Computed values

Compound; Symmetry; System; Method; Remark; Result; observed
orthorhombic Ag3F2Se; Immm; -; DFT-LDA; -; density of states within about 0.2 eV of the Fermi level 0.287 states/eV per atom; -
triclinic CdCu2PbS3Se; P1; -; GGA-PBEsol; -; density of states within about 0.2 eV of the Fermi level 0.335 states/eV per atom; -
V7W2Mo2; C2/m; (001) surface, 5.7 Å film; HSE; -; density of states within about 0.2 eV of the Fermi level 0.734 states/eV per atom; -
tetragonal GaGeMn; P4/nmm; -1% (001) biaxial strain; GGA-PBEsol; -; "density of states within about 0.2 eV of the Fermi level 0.586 states/eV per atom; spin polarisation near the Fermi level -55.60 %; largest spin moment on one atom 1.724 μB; energy relative to the unstrained cell 2.600 meV/atom; mean in-plane stress, positive in tension -2.850 GPa"; unstrained GaGeMn (Cu2Sb type, P4/nmm): ordered moment = 1.66 μB (for Mn, M(I) site)
orthorhombic Ni2Y2Zn; Immm; strained +1.5% in shear between [100] and [010]; SCAN+rVV10; -; density of states within about 0.2 eV of the Fermi level 0.622 states/eV per atom; -
fcc Pd; -; -; MGGAC; -; "density of states within about 0.2 eV of the Fermi level 2.109 states/eV per atom; mean Fermi velocity 2.898 10⁵ m/s"; -
tetragonal Al3Ni2; I4/mmm; +2.4% [100] uniaxial strain; HSE; -; density of states within about 0.2 eV of the Fermi level 0.188 states/eV per atom; -
Sc2TiZnC; P4/mmm; -; rVV10; -; density of states within about 0.2 eV of the Fermi level 0.816 states/eV per atom; -
hexagonal CoFe2Pt; P-6m2; -; DFT-LDA; -; "density of states within about 0.2 eV of the Fermi level 1.203 states/eV per atom; mean Fermi velocity 2.402 10⁵ m/s; spin polarisation near the Fermi level -47.36 %; largest spin moment on one atom 2.551 μB"; -
monoclinic PdSn3Y2; Cm; in the Ca2PdSn3 lattice; HSE; doubtful: a control may not isolate what it is meant to, or may not be quite as described; density of states within about 0.2 eV of the Fermi level 0.406 states/eV per atom; -
trigonal CeCo2MgP2; P-3m1; -; DFT-LDA; -; density of states within about 0.2 eV of the Fermi level 1.342 states/eV per atom; -
orthorhombic AgCoMo2; Pmm2; -; r2SCAN-L; -; "density of states within about 0.2 eV of the Fermi level 0.884 states/eV per atom; mean Fermi velocity 3.122 10⁵ m/s"; -
tetragonal NbSbTiZr; I4/mmm; -; GGA-PBEsol; -; density of states within about 0.2 eV of the Fermi level 0.688 states/eV per atom; -
orthorhombic Ti3W2Zn; Cmmm; -; rSCAN; -; density of states within about 0.2 eV of the Fermi level 0.919 states/eV per atom; -
hexagonal MoP2V; P6_3/mmc; in the MnMoP2 lattice; DFT-LDA; -; density of states within about 0.2 eV of the Fermi level 0.536 states/eV per atom; -
InGaNSb; R3m; -; HISS; doubtful: this method may have relaxed the cell to another structure than the given one; density of states within about 0.2 eV of the Fermi level 0.191 states/eV per atom; -
rhombohedral Co2Fe5Ni; R3m; +3.6% (0001) biaxial strain; HSEsol; -; "density of states within about 0.2 eV of the Fermi level 0.213 states/eV per atom; spin polarisation near the Fermi level 8.86 %; largest spin moment on one atom 3.296 μB"; -
tetragonal Co3Mn4Rh(100) surface; I4/mmm; 6.1 Å thick film; BEEF-vdW; -; "density of states within about 0.2 eV of the Fermi level 1.164 states/eV per atom; spin polarisation near the Fermi level 5.16 %; largest spin moment on one atom 3.534 μB"; -
tetragonal CuIr; P4mm; -; vdW-DF; -; density of states within about 0.2 eV of the Fermi level 1.068 states/eV per atom; -
trigonal S3TeVW; P3m1; -; HSE06+D3(BJ); -; "density of states within about 0.2 eV of the Fermi level 0.091 states/eV per atom; spin polarisation near the Fermi level 45.76 %; shear modulus (Hill average) 49.16 GPa; Young's modulus (Hill average) 118.8 GPa; elastic constant C11 204.7 GPa; elastic constant C12 34.27 GPa"; -
tetragonal Ti2W(110) surface; I4/mmm; 9.0 Å thick film; optB88-vdW; -; density of states within about 0.2 eV of the Fermi level 1.556 states/eV per atom; -
MgTiCuZn; F-43m; +2% biaxial strain in the (110) plane; AM05; -; "density of states within about 0.2 eV of the Fermi level 0.548 states/eV per atom; mean Fermi velocity 4.040 10⁵ m/s; energy relative to the unstrained cell 7.628 meV/atom; mean in-plane stress, positive in tension 4.024 GPa"; -
MgTiIrPt; I-4m2; (100) surface, 8.3 Å film; HSE; -; density of states within about 0.2 eV of the Fermi level 0.573 states/eV per atom; -
MnTe; F-43m; -1.5% biaxial strain in the (111) plane; DFT-LDA; -; "density of states within about 0.2 eV of the Fermi level 0.892 states/eV per atom; mean Fermi velocity 2.971 10⁵ m/s; spin polarisation near the Fermi level -38.99 %; largest spin moment on one atom 3.904 μB; magnetocrystalline anisotropy per volume (positive for an easy axis) 0.580 MJ/m³; orbital moment of the most magnetic element 0.053 μB"; unstrained MnTe (P63/mmc): ordered moment = 4.35 μB (single crystal, for Mn, single-crystal neutron diffraction at 90 K)
FeV2S6; C2/m; -; r2SCAN+rVV10; doubtful; density of states within about 0.2 eV of the Fermi level 0.330 states/eV per atom; -
tetragonal Mo5TaZr2; I4/mmm; -; LDA (VWN); -; density of states within about 0.2 eV of the Fermi level 0.878 states/eV per atom; -
orthorhombic CuZn7; Fmmm; -3% (010) biaxial strain; GGA-PBEsol; doubtful: the k-mesh, or the interpolation on it, may be too coarse; density of states within about 0.2 eV of the Fermi level 0.288 states/eV per atom; -
tetragonal Co2MnPt; P4/mmm; -; GGA-PBEsol; -; "density of states within about 0.2 eV of the Fermi level 1.592 states/eV per atom; mean Fermi velocity 2.501 10⁵ m/s; spin polarisation near the Fermi level 57.46 %; largest spin moment on one atom 2.597 μB; orbital moment of the most magnetic element 0.088 μB"; -
rhombohedral ordered PtSi0.75Ge0.25; R3m; -; MS-PBEl; doubtful; density of states within about 0.2 eV of the Fermi level 0.191 states/eV per atom; -
HfZrCGe; P-6m2; -; r²SCAN; -; density of states within about 0.2 eV of the Fermi level 0.347 states/eV per atom; -
Sr2In6Cd; P-3m1; -; AM05; -; density of states within about 0.2 eV of the Fermi level 0.441 states/eV per atom; -
tetragonal As2NbNiSr; I-4m2; -; SCAN+rVV10; -; density of states within about 0.2 eV of the Fermi level 0.720 states/eV per atom; -